r2SCAN+rVV10 with HSE06 band edges gives O$_{\mathrm{As}}$ in SnZnSbAs [Cc] a transition level above valence band (+1/0) of 0.09 eV, a transition level below conduction band (+1/0) of 0.43 eV, a transition level above valence band (0/-1) of 0.09 eV and a transition level below conduction band (0/-1) of 0.43 eV.

r2SCAN+rVV10 predicts that NiAs-type lanthanum monoiodide has an electrons per atom (filled shells, La 5d) of 2.5, a band centre from the Fermi level (filled shells, La 5d) of -2.16 eV, a band centre from the Fermi level (filled shells, La 4f) of -2.19 eV, an electrons per atom (filled shells, I 5p) of 5.0 and a band centre from the Fermi level (filled shells, I 5p) of -5.28 eV.

r2SCAN+rVV10 with dielectric-dependent hybrid r2SCAN band edges gives a CdSnP$_2$(110) (I$\bar{4}$2d)/CuAlTe$_2$(110) (I$\bar{4}$2d) heterostructure, fit 3 (remark: this method missed its lab check) a valence offset (film less substrate) of -0.26 eV and a conduction offset (film less substrate) of -1.20 eV.

r²SCAN predicts that Al$_2$GeSe [I$\bar{4}$2d] has an electron Frohlich coupling of 0.328, an electron polaron binding of 13 meV, an electron polaron mass of 0.46 m_e, a hole Frohlich coupling of 0.399, a hole polaron binding of 16 meV and a hole polaron mass of 0.59 m_e.

r²SCAN gives Ni$_4$La$_2$AsPN$_2$ [Amm2] a mean distance from P to its 6 nearest neighbours of 2.309 Å.

PET-MAD-S 1.6 (machine-learned potential) predicts that GaCuPdBa [R3m] (remark: without LO-TO splitting) has a top optical phonon of 201 cm-1.

Measurements on GeO2 (P42/mnm) find a volume of 9.21 Å³/atom (diffraction). GGA-PBEsol gives germanium oxide [I$\bar{4}$] a volume of 17.1 Å³/atom.

GGA-PBEsol gives MoWRu2Co4 [Amm2] an energy of formation of -0.07 eV/atom.

As measured, Pt3U (P63/mmc) has a density of 19.43 g/cm³ (DO19 type, X-ray density, X-ray diffraction). GGA-PBEsol gives Pt$_3$U [P6$_3$/mmc] a density of 19.80 g/cm³, an energy above competing phases of -77 meV/atom and a states at Fermi level of 1.54 per eV per atom.

When BeO (P63mc) is measured, the volume is 6.90 Å³/atom (diffraction). r²SCAN gives BeO [F-43m] a volume of 6.9 Å³/atom.

rev-vdW-DF2 gives the (001) surface of Mg8AuAl2 [Immm] (7.1 Å film) (remark: doubtful) a density of states within about 0.2 eV of the Fermi level of 0.561 states/eV per atom.

r2SCAN+SOC gives conduction-band electrons in tantalum trisulphide [P2$_1$/m] (remark: The undoped crystal's own electrons and holes change the coefficient by 10 μV/K or more up to 10¹⁹ per cm³ at 300 K, up to 10²⁰ at 600 K and up to 10²⁰ at 900 K, and the second set's often at heavier doping and lower temperature too. Those values hang on the gap, and on giving electrons and holes the same relaxation time. r2SCAN usually makes a gap too narrow. HSE06 gives these bands a gap of 0.49 eV) a Seebeck coefficient at 600 K (doping 1e+18 per cm³) of -10 μV/K, a Seebeck coefficient at 600 K (doping 1e+19 per cm³) of -46 μV/K, a Seebeck coefficient at 600 K (doping 1e+20 per cm³) of -150 μV/K and a Seebeck coefficient at 600 K (doping 1e+21 per cm³) of -27 μV/K.

LDA gives SiBiSe$_3$ [P$\bar{3}$1m] a volume of 26.0 Å³/atom.

r2SCAN+SOC predicts that conduction-band electrons in tetragonal lithium metaborate has a Seebeck coefficient at 600 K (doping 1e+18 per cm³) of -503 μV/K, a Seebeck coefficient at 600 K (doping 1e+19 per cm³) of -307 μV/K and a Seebeck coefficient at 600 K (doping 1e+20 per cm³) of -130 μV/K.

r2SCAN+rVV10 gives BiYLaAs [R3m] a field gradient's asymmetry (Bi) of 0.00, a quadrupole coupling size (Bi) of 7.48 MHz, a highest NQR line (Bi) of 1.25 MHz, a field gradient Vzz (As) of -1.09 ×10²¹ V/m², a field gradient's asymmetry (As) of 0.00 and a quadrupole coupling size (As) of 8.16 MHz.

r2SCAN+rVV10 predicts that RuHF$_5$ [C2/c] has an energy of formation of -1.85 eV/atom.

SCAN+rVV10 predicts that NbCo4Al3 [I4/mmm] has a density of states within about 0.2 eV of the Fermi level of 0.281 states/eV per atom, a spin polarisation near the Fermi level of 40.13 % and a largest spin moment on one atom of 0.763 μB.

r²SCAN gives a neutral Y vacancy in YCo9Si2 [I41/amd] (Y-rich) a defect formation energy of 5.03 eV.

r2SCAN+U gives Ca2Cu(PO4)2 [P-1] an energy above hull of 0.0 meV/atom and a density of 3.29 g/cm³.

r²SCAN predicts that cadmium niobate [Ima2] has a gap slope with pressure of 10.9 meV/GPa, a calculated gap slope with log volume of -1.56 eV and a hydrostatic bulk modulus of 143 GPa.

r2SCAN+U+rVV10 predicts that LiVSi2O6 [C2/c] has a density of 3.39 g/cm³ and an energy above competing phases of -22 meV/atom.

r²SCAN predicts that Se in place of As or P at the interface of In0.5Ga0.5P on GaAs(001) (1.56×10¹⁴ per cm²) has an energy relative to the main interface site (in place of As, in the interior of GaAs) of 0.15 eV, an energy relative to the main interface site (in place of As, in the seventh atomic layer of GaAs) of 0.15 eV, an energy relative to the main interface site (in place of As, in the third atomic layer of GaAs) of 0.15 eV, an energy relative to the main interface site (in place of As, in the first atomic layer of GaAs) of 0.07 eV, an energy relative to the main interface site (in place of P, in the second atomic layer of In0.5Ga0.5P) of 0.00 eV and an energy relative to the main interface site (in place of P, in the interior of In0.5Ga0.5P) of -0.02 eV.

r²SCAN predicts that Fe$_3$Cr$_2$Ge$_2$ [R3m] has a nearest neighbours (Fe–Ge) of 2.42 Å, a nearest neighbours (Cr–Fe) of 2.46 Å, a nearest neighbours (Fe–Fe) of 2.52 Å and a nearest neighbours (Cr–Ge) of 2.53 Å.

r2SCAN+rVV10 predicts that V$_7$Te$_{12}$ [C2/m] has an elastic constant (C44) of 17.2 GPa, an elastic constant (C55) of 14.7 GPa, an elastic constant (C66) of 30.4 GPa, an elastic constant (C15) of 1.2 GPa, an elastic constant (C25) of -0.6 GPa and an elastic constant (C35) of 0.2 GPa.

TASK gives Ag$_4$KCsRb$_2$S$_4$ [C2/m] ((100)-plane biaxial strain: +2%, cell clamped out of plane) a calculated band gap of 1.65 eV.

r2SCAN+SOC gives mobile holes (h⁺) in RhSi$_3$P$_3$ [P2$_1$] a Seebeck coefficient at 600 K (doping 1e+18 per cm³) of 663 μV/K, a Seebeck coefficient at 600 K (doping 1e+19 per cm³) of 465 μV/K, a Seebeck coefficient at 600 K (doping 1e+20 per cm³) of 270 μV/K and a Seebeck coefficient at 600 K (doping 1e+21 per cm³) of 95 μV/K.

HSE06 predicts that SrPo [Fm-3m] has a calculated least direct gap of 2.40 eV.

HSE06+SOC predicts that conduction-band electrons in AgYSrS$_3$ [C2/m] has a Seebeck coefficient at 900 K (doping 1e+18 per cm³) of -547 μV/K, a Seebeck coefficient at 900 K (doping 1e+19 per cm³) of -350 μV/K and a Seebeck coefficient at 900 K (doping 1e+20 per cm³) of -167 μV/K.

r2SCAN+U gives MnLa$_2$CaO$_6$ [R$\bar{3}$] an electrons per atom (filled shells, La 5d) of 1.2, a band centre from the valence band top (filled shells, La 5d) of -2.15 eV, an electrons per atom (filled shells, La 4f) of 0.2, a band centre from the valence band top (filled shells, La 4f) of -1.36 eV, an electrons per atom (filled shells, Mn 3d) of 4.7 and a band centre from the valence band top (filled shells, Mn 3d) of -3.39 eV.

r2SCAN+rVV10 and r2SCAN gives Mg$_5$TeSe$_4$ [P3m1] a largest shear thickness coupling k2 of 6.5 %, a largest clamped film e31f of 0.40 C/m² and a largest harvesting figure of 2.4 GPa.

r2SCAN+U gives BaYMnO4 [Pnma] a calculated least direct gap of 0.69 eV.

r²SCAN gives Ba2Mg3Al [R-3m] a field gradient Vzz (Ba) of -1.01 ×10²¹ V/m², a field gradient's asymmetry (Ba) of 0.00, a quadrupole coupling size (Ba) of 5.76 MHz, a highest NQR line (Ba) of 2.88 MHz, a field gradient Vzz (Mg) of 0.19 ×10²¹ V/m² and a field gradient's asymmetry (Mg) of 0.76.